First-principles data

Calculations on a sheet of NbSn3S8 (C2/m) (1 layer) with r²SCAN+D3(BJ) yield a calculated band gap of 0.00 eV.

With r2SCAN, we obtain for LiSc<sub>2</sub>O<sub>3</sub> (Immm, #71) a calculated band gap of 0.00 eV.

With HSE06, we obtain for C<sub>11</sub>H<sub>10</sub>Br<sub>2</sub>N<sub>4</sub> (C2/c, #15) a calculated band gap of 3.81 eV.

Calculations on Na<sub>2</sub>HgZnBr<sub>6</sub> (R32, #155) with HSE06 yield a calculated band gap of 3.66 eV.

Calculations on In<sub>2</sub>Ga<sub>3</sub>As<sub>3</sub>S<sub>3</sub> (P31m, #157) with r2SCAN yield a calculated band gap of 1.26 eV.

Calculations on V<sub>3</sub>W<sub>2</sub>Al (P4/mmm, #123) with optB88-vdW yield a calculated band gap of 0.00 eV.

With r2SCAN, we obtain for Nb<sub>4</sub>CoGa (Cmmm, #65) a calculated band gap of 0.00 eV.

Calculations on NaTb(SO<sub>4</sub>)<sub>2</sub>·H<sub>2</sub>O (P3<sub>1</sub>21, #152) with HSE06 (remark: 4f levels left out) yield a calculated band gap of 7.87 eV.

With PBEsol, we obtain for In<sub>2</sub>Ga<sub>5</sub>P<sub>5</sub>Sb<sub>2</sub> (R3m, #160) (at p = 0.5 GPa) a calculated band gap of 0.00 eV.

With AM05, we obtain for beta-BaHfP<sub>2</sub>O<sub>8</sub> (-1.5% isotropic strain within the (0001) plane) a calculated band gap of 4.61 eV.

Calculations on CsLi<sub>2</sub>Cd<sub>2</sub>F<sub>7</sub> (Imm2, #44) with HSE06 yield a calculated band gap of 5.62 eV.

With HSE06, we obtain for RuGa15Si8Te8 (C2) a calculated band gap of 0.00 eV.

Calculations on Ni5SnS2 (I4/mmm) with PBEsol+DMFT yield a calculated band gap of 0.00 eV.

Calculations on Al<sub>6</sub>P<sub>5</sub>As (C2, #5) with SCAN+rVV10 yield a calculated band gap of 1.75 eV.

Calculations on BeZnSeTe (R3m) with DSH yield a calculated band gap of 2.78 eV.

Calculations on BiSb<sub>3</sub>Te<sub>6</sub> (Cm, #8) with r²SCAN+rVV10 yield a calculated band gap of 0.37 eV. As measured, BiSb3Te6 (alloy, R-3m) has a band gap of 0.17 eV (FTIR absorption edge).

With HSE06 with spin-orbit coupling, we obtain for Ba4Ga4SnSe12 (P-421c) (on the r2SCAN+rVV10 structure) a calculated band gap of 2.29 eV. Measurements on Ba4Ga4SnSe12 (P-421c) find a band gap of 2.16 eV (tetragonal).

With HSE06, we obtain for Ba3EuBr8 (I4/mmm) a calculated band gap of 3.76 eV.

With r2SCAN, we obtain for Cu<sub>5</sub>Ge (R32, #155) a calculated band gap of 0.00 eV.

Calculations on MnNb(PO<sub>4</sub>)<sub>2</sub> (P2<sub>1</sub>/m, #11) with HSE06 yield a calculated band gap of 2.08 eV.

Calculations on SrCu<sub>6</sub>Si<sub>2</sub> (P4/mmm, #123) with HSE06 yield a calculated band gap of 0.00 eV.

Calculations on BiTi<sub>3</sub>O<sub>6</sub> (P-1, #2) with r2SCAN yield a calculated band gap of 0.00 eV.

Calculations on Hg<sub>2</sub>AlGa<sub>3</sub>Se<sub>4</sub> (Cm, #8) with evGW@r²SCAN (remark: doubtful: the cells may differ in a second way, such as a distortion that only some of them made, so their differences needn't come from the stated change) yield a calculated band gap of 2.19 eV.

With r2SCAN, we obtain for Pd6ZnBi (P4/mmm) a calculated band gap of 0.00 eV.